DFT results

Formula  Symmetry  System  Method  Remark  Result  expt.
NbSbO4  P-1  -  r²SCAN  -  electron effective mass m* 3.50 mₑ  -
ZrS3  P21/m  interstitial H, in the growth that favours it most  r²SCAN+rVV10 with HSE06 band edges  -  formation energy with the Fermi level at midgap 1.31 eV  -
ZnPo  F-43m  -  HSE06+D3  -  formation energy from the elements -0.27 eV atom⁻¹  -
BaAg2RuBr8  P-1, #2  -  r²SCAN+rVV10  -  E_exfol 16.8 meV/Å^2; exfoliation energy 83 meV atom⁻¹; ionisation energy of the monolayer 6.64 eV; χ (monolayer) 6.29 eV  -
MnTiO3  Pnma, #62  -  r²SCAN+U  -  C11 371 GPa; C12 126 GPa; C13 155 GPa; C22 359 GPa; C23 114 GPa; C33 333 GPa  -
LaAu3Ga2  C2/m  -  r²SCAN  -  intraband plasma frequency 3.42 eV; rms electron group velocity at EF 4.53 ×10⁵ m/s; interconnect figure of merit ρλ 20.6 ×10⁻¹⁶ Ω m²; smallest principal plasma frequency 2.76 eV; maximum plasma frequency 4.24 eV; product of resistivity and electron mean free path along the most favourable axis 13.6 ×10⁻¹⁶ Ω m²  -
BiMoO4 (102)  Cmcm, #63  -  r²SCAN  -  surface energy 0.81 J/m²  -
Mo2O5  Cmm2, #35  -  r²SCAN+U  -  net spin moment 0.00 μB/atom  -
TlAg15Ga16Se24S8  P1, #1  -  r²SCANh  -  calculated electronic band gap 1.59 eV  -
joegoldsteinite (MnCr2S4)  -  -  HSE06  -  formation energy from the elements -1.14 eV atom⁻¹  -
Sc12Pt6In  Im-3, #204  -  r²SCAN  -  saturation magnetization 0.040 T; spin polarisation at the Fermi level -37 %  -
defect chalcopyrite ZnGa2Se4  I-4  neutral Se vacancy, Se-rich  r²SCAN  -  formation enthalpy 2.75 eV  -
K2ZnSnSeTe3  Cm, #8  -  MACE-MPA-0 (machine-learned potential)  without LO-TO splitting  highest Γ-point phonon frequency 186 cm⁻¹  -
Heusler ScPd2In  -  cell parameters taken from TiPd2In  r²SCAN  -  mean nearest-neighbour distance 2.772 angstrom; mean bond length between the Sc site and its 8 nearest neighbours 2.772 angstrom  -
LaEu2Pt3Pb3  Amm2  -  r²SCAN  -  net spin moment 0.00 μB/atom  -
CuTiPSe5  P-1, #2  V_Ti defect, 2i, frac. coords. 0.23 0.5 0.5, growth conditions minimizing the defect's E_form  r²SCAN+rVV10 with HSE06 band edges  further charges may be stable  formation energy with the Fermi level at midgap 1.72 eV  -
Nb3GaN  Cmcm, #63  -  r²SCAN  -  bulk modulus B 220 GPa  -
Pd6Zn5As  Immm  -  r²SCAN  -  optical absorption per unit volume of a small spherical particle in water between 400 and 700 nm 28 μm²/μm³; optical absorption per unit volume of a small spherical particle in water between 700 and 1350 nm 3.5 μm²/μm³  -
Y2VRu3  P6_3/mmc, #194  -  r²SCAN  -  relative increase in electrical resistivity with temperature at 300 K 0.35 % per K; resistivity ρ at T = 77 K 18 μΩ cm; lowest 8 nm nanowire resistivity among the three axes at 300 K 120 μΩ cm; current-weighted carrier mean free path ℓ (300 K) 3.3 nm; Drude relaxation time at 300 K 6.9 fs; electronic thermal conductivity from the Wiedemann–Franz law at 300 K 7.3 W/(m·K)  -
C18H18O4S2  C2  -  r²SCAN+rVV10 shifted to the HSE06 gap  -  static refractive index n(0) 1.83; ε∞ 3.34; index of refraction n for 589 nm light 1.89; Δn (long-wavelength limit) 0.285; refractive-index anisotropy at 589 nm 0.335; Abbe value 16  -
FeNi2Rh5  I4/mmm, #139  -  r²SCAN  -  optical absorption per unit volume of a small spherical particle in water between 400 and 700 nm 8.7 μm²/μm³; optical absorption per unit volume of a small spherical particle in water between 700 and 1350 nm 2.3 μm²/μm³  -
Zr2FePdSb2  I-42d, #122  -  r²SCAN  -  electron effective mass m* 1.10 mₑ  -
WMo2Te6  P3m1, #156  -  r²SCAN+rVV10  -  Te 5p electron count per atom (filled states) 4.1; Te 5p-band center vs. VBM (occupied states) -3.12 eV  -
Zr2SeS3  C2/m, #12  -  HSE06  -  ε∞ 7.59; optical refractive index 2.75; linear birefringence 0.877; reflectivity below the band gap 0.218; high-frequency polarizability α∞ 23.8 Å³ per formula unit  -
CdI2-type MgI2  -  -  LDA  -  formation energy from the elements -1.07 eV atom⁻¹  formation enthalpy -364.1 kJ/mol (quoted from a thermochemical compilation)
Fe5Co4Ge  R-3m, #166  -  r²SCAN  -  site magnetic moment (max.) 2.98 μB; saturation magnetization 2.04 T; absolute value of the spin polarization at EF 41 %; energy by which FM order is favored over the best competing order 51 meV per magnetic atom  -
AgCrF6  P-1, #2  absolute temperature 300 K  r²SCAN+U  -  lattice thermal conductivity (kL) 3.1 W/(m·K); lattice contribution to thermal conductivity in the isotopically pure limit 3.1 W/(m·K); lattice thermal conductivity of a polycrystal with 100 nm grains 2.5 W/(m·K); lattice thermal diffusivity 1.2 mm²/s; CV per unit volume 2.65 MJ/(m³ K); heat-capacity-weighted anharmonic linewidth-to-frequency ratio in percent 3.8  -
Sr2ScSbO6  R-3, #148  -  HSE06  -  softest optical mode frequency at q = 0 (negative if unstable) 16.12 cm⁻¹  -
SrHfTe3  C2/m, #12  absolute temperature 600 K  r²SCAN+rVV10  -  phonon frequency below which 50% of the heat is carried 27 cm⁻¹; phonon frequency below which 90% of the heat is carried 84 cm⁻¹  -
L12 ScPt3  -  -  rVV10  -  length of lattice vector a 4.046 angstrom  a = 3.954 Å (diffraction)
C13H10N2O4  P-1, #2  -  r²SCAN+rVV10 shifted to the HSE06 gap  -  photon energy hν at the 1 per micron onset of direct absorption 3.31 eV; calculated energy difference ΔE (absorption onset minus band gap) 0.12 eV; photon energy hν at the 10 per micron onset of direct absorption 3.64 eV; direct absorption coefficient at 589 nm 0.00 per μm; η_max of an ideal 0.5 μm thick solar cell (direct transitions only) 2.1 %  -
Ac3CuSiSe7  P63  -  r²SCAN+rVV10, without spin-orbit coupling, averaged at 300 K, over all directions  -  direction-averaged hole mass 2.63 mₑ  -